Calculated properties

Within PET-OMAD-S (machine-learned potential), SnCN2 [No. 166] is found to have a volume per atom of 16.1 A^3/atom.

Within DFT-r2SCAN, Mo2Ga3Al4 intermetallic [No. 12] is found to have a bulk resistivity times mean free path along the axis where the product is largest of 26.6 ×10⁻¹⁶ Ω m².

the potassium silver hydride K2AgH3 [No. 64] was studied in DFT-HSE06, where its calculated bandgap energy equals 3.78 eV.

Mo substituting for Ta in ZrTaIr2Si2 [P21/m] (1 in 4) was studied in DFT (LDA) (remark: doubtful: it includes the strain energy of another functional's geometry), where its substitution energy equals 0.71 eV.

crystalline Ti3TaN4/a-Al2O3 was studied in DFT-r2SCAN (remark: a learned potential made the glass), where its vacuum work function of the separated metal slab equals 2.800 eV and its rigid work of separation equals 1.244 J/m².

Within r²SCAN+rVV10, the lithium lanthanum telluride Li3LaTe3 [No. 148] (temperature: 300 K) is found to have a lattice thermal conductivity along the a axis within a single 100 nm grain of 1.5 W/m-K, a phonon thermal conductivity in the b direction inside one 100 nm grain of 1.5 W/m-K and a single-grain lattice thermal conductivity κl (c axis, 100 nm grain) of 1.8 W/m-K.

Experiment gives AgSbO3 (Fd-3m) a band gap of 2.3 eV (powder, spectroscopic ellipsometry). Within HSE06+D3, defect pyrochlore silver antimonate is found to have a calculated bandgap energy of 2.28 eV.

Within DFT-HSE06, Sc4AsTe3 [No. 65] (with the lattice vectors of La4AsTe3) is found to have a density of states N(E) averaged over approximately EF ± 0.2 eV of 0.493 states/eV per atom.